First-principles data

## MnCrSbF₆ [C2/c, #15]
r2SCAN+U results
shear modulus: 13.1 GPa
Young's modulus: 36.0 GPa
Poisson ratio: 0.37
density: 3.88 g/cm³
hydrostatic bulk modulus: 39.9 GPa
universal anisotropy index: 3.1

## K₃H₂F [Immm, #71], (100) surface plane, 9.7 Å film
DFT-HSE06 results
calculated band gap: 3.5 eV

## TaN (tantalum mononitride) [P6̄2m, #189], +3% uniaxial strain along [1-100]
DFT-HSE06 results
remark: doubtful: the average over energy may be far from the value at the Fermi level itself, and can even change the other way
density of states within about 0.2 eV of the Fermi level: 0.067 states/eV per atom

## Ca₄Sn₂S₃O₅ [Pm, #6], +1% biaxial strain in the (001) plane
DFT-r2SCAN results
energy relative to the unstrained cell: 1.461 meV/atom
mean in-plane stress, positive in tension: 1.504 GPa

## Ru₂NbIn [Fm3̄m, #225]
DFT-r2SCAN results
bulk over shear modulus: 2.07
longitudinal sound speed: 5.96 km/s
transverse sound speed: 3.23 km/s
mean sound speed: 3.61 km/s
Debye temperature: 427 K
minimum lattice thermal conductivity: 1.1 W/(m K)

## Mn₂FeGa [P4/mmm, #123]
DFT-r2SCAN results
remark: doubtful: it relaxed to a cell whose proportions differ from the given one's by over 8%
net magnetic moment: 2.3 μB/atom
experiment: Mn2FeGa (tetragonal Heusler (D0_22-type), I4/mmm): saturation moment per atom = 0.1775 μB (5 K, magnetometry)

## NaGeO(AsO₄) [C2/c, #15]
DFT-HSE06 results
calculated least direct gap: 4.39 eV
calculated band gap with spin-orbit coupling: 4.35 eV

## Ca2Ag3Al4Sn [P-4m2]
DFT-r2SCAN results
absorption of a small sphere in water (400 to 700 nm): 15 μm²/μm³
absorption of a small sphere in water (700 to 1350 nm): 7.9 μm²/μm³

## Y₃RhGe₃ [C2/m, #12]
DFT-r2SCAN results
volume: 21 Å³/atom

## β-barium metaphosphate, neutral Ba monovacancy, Ba-rich
DFT-r2SCAN results
unrelaxed formation energy: 13.38 eV
change of net moment: 2 μB

## ZnIn₂SnO₆ [R3, #146]
MACE-MPA-0 (machine-learned potential) results
elastic constant C44: 44.92 GPa
Poisson's ratio (Hill average): 0.330
longitudinal speed of sound in a polycrystal: 5.586 km/s
transverse speed of sound in a polycrystal: 2.812 km/s
elastic Debye temperature: 404.4 K

## CaNiC [P4₂/mmc, #131]
DFT-HSE06 results
lowest optical phonon at the zone centre (negative if imaginary): 101.1 cm⁻¹